Simulation summary

Within r2SCAN+rVV10, C14H12N2O8 (space group P-1) is found to have a C 2p orbital occupancy per atom of 2.5, a barycentre of the filled part of the C 2p band referenced to the valence band edge Ev of -5.47 eV, a H 1s orbital occupancy per atom of 0.6, a barycentre of the filled part of the H 1s band referenced to the valence band edge Ev of -6.70 eV, an O 2p orbital occupancy per atom of 4.7 and a barycentre of the filled part of the O 2p band referenced to the valence band edge Ev of -3.32 eV.

Within GGA-PBEsol, Ca1 Li1 N1 (space group P42/mmc) is found to have a lowest optical-branch frequency at the BZ center (negative for an imaginary mode) of 180.9 cm^-1, a mean κ_lat (T = 300 K) of 10.22 W m-1 K-1, a phonon thermal conductivity κph in the plane normal to c at 300 K of 11.32 W m-1 K-1, a lattice thermal conductivity κL along c at 300 K of 8.027 W m-1 K-1 and a lattice thermal conductivity (κxx + κyy + κzz)/3 at 300 K with one isotope per element of 10.54 W m-1 K-1.

Within r2SCAN+rVV10 with HSE06 band edges, P-3m1 Pr2O2S(0001) on F-43m GaAs(111)A, fit 2 (remark: 4f levels left out) is found to have an Ev(Pr2O2S) - Ev(GaAs) of -2.38 eV and an Ec(Pr2O2S) - Ec(GaAs) of 0.187 eV.

Within r2SCAN+rVV10, RbK2Tl2Cl5 (space group Immm) is found to have a formation energy from the elements of -1.84 eV per atom.

Sc4Te3Se (space group Cmmm) was studied in r²SCAN, where its λ_dip (reflectance) equals 540 nm and its reflectivity at the dip equals 22 %.

Within r2SCAN+U, O5 Sm2 V1 (space group Pnma) is found to have a shear modulus of 65 GPa and a modulus of elasticity of 168 GPa.

Within r2SCAN with HSE06 band edges, interstitial H in YWN3 (space group C2/c) (in the growth that favours it most) is found to have a formation energy at the VBM for charge state +1 of -1.25 eV, a formation energy at the VBM for charge state 0 of 1.42 eV and a formation energy at the VBM for charge state -1 of 4.42 eV.

Within r2SCAN+rVV10, tin(II) monofluorophosphate (space group P21/c) is found to have a 11 component of the elastic stiffness tensor in Voigt notation of 75.8 GPa, a 12 component of the elastic stiffness tensor in Voigt notation of 16.3 GPa, a 13 component of the elastic stiffness tensor in Voigt notation of 21.9 GPa, a 22 component of the elastic stiffness tensor in Voigt notation of 41.6 GPa, a 23 component of the elastic stiffness tensor in Voigt notation of 12.5 GPa and a 33 component of the elastic stiffness tensor in Voigt notation of 40.4 GPa.

Within DFT-LDA, AlB2-type manganese diboride is found to have an average volume per atom of 7.2 Å³/atom. In experiments on it, the volume is 7.92 Å³/atom (diffraction).

Valence-band holes in Be1 Cs1 F3 (space group Pnma) was studied in r2SCAN + SOC (remark: The holes are so heavy that they may hop rather than move in bands, which the calculation assumes), where its maximum power factor divided by relaxation time at 300 K equals 9.1 ×10¹⁰ W/(m K² s), its maximum power factor divided by relaxation time at 600 K equals 8.4 ×10¹⁰ W/(m K² s) and its maximum power factor divided by relaxation time at 900 K equals 7.9 ×10¹⁰ W/(m K² s).

Pt4Ge5 (space group Pmn21) was studied in r²SCAN, where its formation energy from the elements equals -0.42 eV per atom.

Within mBEEF, Co3 Nb2 Pt1 (space group R-3m) (remark: doubtful: the average over energy may be far from the value at the Fermi level itself, and can even change the other way) is found to have an electronic density of states near the Fermi level (within about 0.2 eV) of 1.251 states/eV per atom.